Calculated properties

r²SCANh run on hexagonal B2O3 in P-6 finished: theoretical band gap = 7.40 eV [lab value: B2O3 (amorphous): optical gap 7.2 eV]
HSE run on trigonal CoAg3C6As6 in P-31m finished: theoretical band gap = 1.87 eV
HSE run on tetragonal NaYZn2F8 in I422 finished: theoretical band gap = 7.11 eV
HSE run on BaSrZnAs2 in Cmc21 finished: theoretical band gap = 1.12 eV
r²SCAN run on CaLa3Au4 in I4/mmm finished: theoretical band gap = 0.00 eV
GFN1-xTB (tight binding) run on trigonal Pt3ZrTeSe7 in P3m1, +3% axial strain along [11-20] at fixed cross-section finished: theoretical band gap = 0.00 eV
DD-PBE0 run on CsH2N in Cm finished: theoretical band gap = 4.90 eV
HSE run on trigonal LiSrAlSb2 in P3m1 finished: theoretical band gap = 0.44 eV
r²SCAN+rVV10 run on rhombohedral As in R-3m finished: theoretical band gap = 0.00 eV [lab value: As (amorphous): band gap 1.18 eV (300 K)]
HSEsol run on trigonal ordered Hf0.5Zr0.5NbN2 in P3m1, (11-20)-oriented surface, slab thickness = 6.1 Å finished: theoretical band gap = 0.00 eV
r²SCAN run on monoclinic Na2ScZrS4 in P2/m finished: theoretical band gap = 0.00 eV
HSE run on hexagonal GdAgGe in P-62m finished: theoretical band gap = 0.00 eV
r²SCAN run on orthorhombic Ni3Cu2Ga in Cmmm finished: theoretical band gap = 0.00 eV
HSE run on monoclinic Fe2InO4 in C2/m finished: theoretical band gap = 0.78 eV
HSE run on orthorhombic Y3PS2 in Immm finished: theoretical band gap = 0.00 eV
HSE run on K2NaScF6 in I4/m finished: theoretical band gap = 9.33 eV
r²SCAN0 run on CsAg7Bi8F32 in Immm finished: theoretical band gap = 4.84 eV
HISS run on orthorhombic Y2Rh2Zn in Immm finished: theoretical band gap = 0.00 eV
HSE run on rhombohedral TlBi2NiO6 in R3 finished: theoretical band gap = 0.83 eV
HSE run on orthorhombic MgV2O4 in Pbcm finished: theoretical band gap = 2.69 eV
r²SCAN+D3(BJ) run on rhombohedral HfTeH2 in R-3m finished: theoretical band gap = 0.25 eV
HSE run on monoclinic AgCu2Se3 in Cc finished: theoretical band gap = 0.00 eV
HSE run on ZnPd(NH3)4(C2O4)2·4H2O in I222 finished: theoretical band gap = 5.07 eV
rev-vdW-DF2 run on orthorhombic La2Pt4ZnAg3 in C222, biaxially strained by +2% in the (100) plane finished: theoretical band gap = 0.00 eV
r²SCAN run on monoclinic La8AgGa2 in C2/m finished: theoretical band gap = 0.00 eV
HSE run on trigonal CrCmPoO6 in P-31c finished: theoretical band gap = 1.69 eV
HSE run on rhombohedral ordered Cd0.8Zn0.2O in R3m finished: theoretical band gap = 1.08 eV [lab value: Cd0.8Zn0.2O (alloy, Fm-3m): optical gap 2.52 eV (film, Optical gap)]
HSE run on perovskite SmRhO3 (remark: 4f levels left out) finished: theoretical band gap = 2.40 eV
B3PW91 run on tetragonal K2MgSnTe4 in I-42m finished: theoretical band gap = 2.13 eV
HSE run on monoclinic LuNbS2O2 in C2 finished: theoretical band gap = 1.57 eV
HSE run on monoclinic Sr2Ge3O8 in C2/m finished: theoretical band gap = 4.67 eV
HSE run on Nb7Si8O28(AsO4) in Fmm2 finished: theoretical band gap = 0.39 eV